Computed values

## tetragonal AcAu2Si2 (space group I4/mmm, No. 139)
DFT (r2SCAN) results
V/N: 21.0 Å³/atom

## monoclinic Cs3As7 (space group P21/m, No. 11), no spin
r2SCAN+rVV10 results
V/N: 37.3 Å³/atom
experimental value: Cs3As7 (Pbca): volume = 36.98 Å³/atom (diffraction)

## tetragonal MoPd3 (space group I4/mmm, No. 139)
DFT (PBEsol) results
V/N: 14.5 Å³/atom

## trigonal PbBiAlTe4 (space group P-3m1, No. 164)
r2SCAN+rVV10 results
V/N: 34.8 Å³/atom